compound & symmetry & system & method & remark & result & observed \\
\hline
sodium scandium oxide Na$_3$ScO$_3$ & No. 167 & - & r²SCAN & - & volume 12 Å³ per atom & - \\
cubic perovskite KPaO$_3$ & - & - & r²SCAN & - & volumetric mass density 6.39 g/cm^3; energy above the convex hull of competing phases -63 meV per atom; crystal binding energy relative to isolated atoms 6.52 eV atom⁻¹ & - \\
antiperovskite Co$_3$CuN & - & - & GGA-PBE & - & maximum local magnetic moment 1.31 Bohr magnetons; J$_s$ 0.95 T; magnitude of the spin polarization at the Fermi level 77 %; lowest energy among non-FM spin configurations, referenced to FM 40 meV per magnetic atom & - \\
neodymium iridium aluminum silicide NdIrAl$_4$Si$_2$ & No. 123 & - & GGA-PBE & - & volumetric mass density 5.69 g/cm^3; energy above the convex hull of competing phases -16 meV per atom; N(E$_F$) 0.27 per eV per atom & - \\
SiOTe & No. 36 & - & HSE & - & calculated E$_g$ 2.8 eV & - \\
Ti-Nb-Al compound Ti$_2$NbAl & No. 225 & - & PBEsol, at 300 K with vibrations & - & mean atomic volume at T = 300 K from the PBEsol functional with lattice vibrations 16.47 Å³ per atom & - \\
(001)-oriented rock-salt lanthanum monoarsenide surface & - & 6.2 Å film & GGA-PBE & - & surface formation energy 0.5 J m⁻² & - \\
Ta-Nb-Ru compound TaNbRu$_2$ & No. 123 & +1.6% biaxial strain in the (001) plane & GGA-PBE & - & calculated E$_g$ 0.0 eV & - \\
Ra-Ba compound Ra$_5$Ba & No. 65 & wavelength: 633, thickness: 10 & r²SCAN, for the best-conducting or the mean polarisation & - & lowest plasmon energy ħω_p (highest-conductivity or averaged polarization) 6.22 eV & - \\
LaGeBr & No. 164 & - & r²SCAN+rVV10 & - & total magnetic moment per atom 0.0 Bohr magnetons per atom & - \\
calcium iron sulfide CaFe$_2$S$_4$ & No. 15 & - & r²SCAN & - & total magnetic moment per atom 0.0 Bohr magnetons per atom & - \\
(100)-oriented rutile germanium oxide surface & - & 11.1 Å film & HSE06@PBE & - & calculated E$_g$ 3.7 eV & bulk GeO2 (rutile, P42/mnm): band gap = 4.6 eV (single crystal, spectroscopic ellipsometry) \\
GaIn$_2$As$_2$Sb & No. 119 & - & PET-OMat-S (machine-learned potential) & - & lowest optical phonon frequency at Γ (imaginary shown as negative) 41.31 cm⁻¹ & - \\
strontium zirconium titanium oxide Sr$_5$ZrTi$_4$O$_{15}$ & No. 166 & - & r²SCAN+rVV10 & - & volume 12 Å³ per atom & - \\
barium chromium fluoride Ba$_2$CrF$_6$ & No. 64 & - & r²SCAN+U & - & volume 16 Å³ per atom & - \\
iron(III) tellurate & No. 4 & - & r²SCAN+U+rVV10 & - & volume 11 Å³ per atom & Fe2TeO6 (P42/mnm): volume = 10.71 Å³/atom (diffraction) \\
As$_2$TeSe$_2$ & No. 36 & - & r²SCAN+rVV10 & without LO-TO splitting & highest-frequency Γ mode without LO–TO splitting 268 cm⁻¹ & - \\
sodium iron fluoride NaFe$_2$F$_6$ & No. 3 & - & r²SCAN+U & - & maximum local magnetic moment 4.05 Bohr magnetons; J$_s$ 0.00 T; lowest energy among non-FM spin configurations, referenced to FM -23.8 meV per magnetic atom & - \\
zinc-blende GaAs & F-43m & - & r²SCAN+rVV10 & - & volume 23 Å³ per atom & volume = 22.59 Å³/atom (diffraction) \\
r-boron nitride & - & 2D slab, 4 layers & rev-vdW-DF2 & - & energy of cleavage 0.4 J m⁻² & - \\
aluminium nitride & - & at 4 GPa & GGA-PBE & - & lowest optical phonon frequency at Γ (imaginary shown as negative) 237.1 cm⁻¹ & - \\
magnesium mercury selenide MgHgSe$_2$ & No. 160 & - & GGA-PBE & - & calculated minimum direct band gap 0.194 eV & - \\
Ga-Ni compound Ga$_3$Ni$_2$ & No. 164 & - & GGA-PBE & - & density of states within about 0.2 eV of the Fermi energy 0.288 states/eV per atom & - \\
rhombohedral K$_2$Sn$_2$O$_3$ & No. 166 & - & r²SCAN & - & volumetric mass density 4.05 g/cm^3; energy above the convex hull of competing phases 5 meV per atom; crystal binding energy relative to isolated atoms 3.98 eV atom⁻¹ & density = 3.98 g/cm³ (rhombohedral) \\
radium hafnium oxide RaHfO$_3$ & No. 221 & - & GGA-PBEsol & - & total magnetic moment per atom 0.0 Bohr magnetons per atom & - \\
lithium zinc chloride LiZnCl$_3$ & No. 36 & - & r²SCAN+rVV10 & - & volumetric mass density 2.79 g/cm^3; energy above the convex hull of competing phases 8 meV per atom; crystal binding energy relative to isolated atoms 3.15 eV atom⁻¹ & - \\
orthorhombic barium vanadium trisulfide & No. 36 & u: 7.0, double counting: following, kelvin: 600 & PBEsol+DMFT at 600 K with U = 7 eV & - & spectral weight on magnetic ions normalised to the total at the poorer edge of the DMFT energy gap, assigned 0 if there is no gap or a broad band sets it 0.0 % & - \\
CSi$_7$ & No. 115 & - & PET-OMAD-S (machine-learned potential) & without LO-TO splitting & highest-frequency Γ mode without LO–TO splitting 587 cm⁻¹ & - \\
cesium platinum sulfide CsPt$_2$S$_3$ & No. 166 & - & r²SCAN+rVV10 & - & total magnetic moment per atom 0.0 Bohr magnetons per atom & - \\
lithium silver sulfide LiAgS & No. 216 & - & r²SCAN+rVV10 & - & volumetric mass density 4.63 g/cm^3; energy above the convex hull of competing phases 50 meV per atom; crystal binding energy relative to isolated atoms 3.38 eV atom⁻¹ & - \\
Rh-Pt-Al compound RhPt$_2$Al$_2$ & No. 139 & - & r²SCAN & - & volume 14 Å³ per atom & - \\
Er-Zn-Pb compound ErZnPb & No. 216 & -1.5% biaxial strain in the (001) plane & LDA & not the ground state & density of states within about 0.2 eV of the Fermi energy 5.291 states/eV per atom; mean magnitude of the group velocity on the Fermi surface 0.358 10⁵ m/s; spin polarisation of the electronic states near the Fermi level -96.10 %; maximum site-projected spin moment 2.293 Bohr magnetons & - \\